{"formula": "rubidium hafnium oxide (Rb4Hf5O12)", "sg": "P-3m1, no. 164", "xc": "r²SCAN", "shear modulus μ [GPa]": 64, "elastic modulus (E) [GPa]": 168}
{"formula": "Cs2NaC6N9", "sg": "P6_3/m, no. 176", "case": "(11-20) facet, top layer N, then half a layer of C4N4, half a layer of C4N4, N and N", "xc": "r²SCAN", "calculated E_g(surface) [eV]": 4.25}
{"formula": "germanium monoarsenide", "sg": "C2/m, no. 12", "measured": "GeAs (monoclinic layered, C2/m): band gap = 0.8 eV (single crystal, 77 K, scanning tunnelling spectroscopy)", "xc": "r²SCAN", "calculated energy band gap [eV]": 1.45}
{"formula": "GaHfSbO6", "sg": "P4_2nm, no. 102", "xc": "r2SCAN+rVV10", "calculated smallest valence-to-conduction band separation at the same k-point [eV]": 3.26}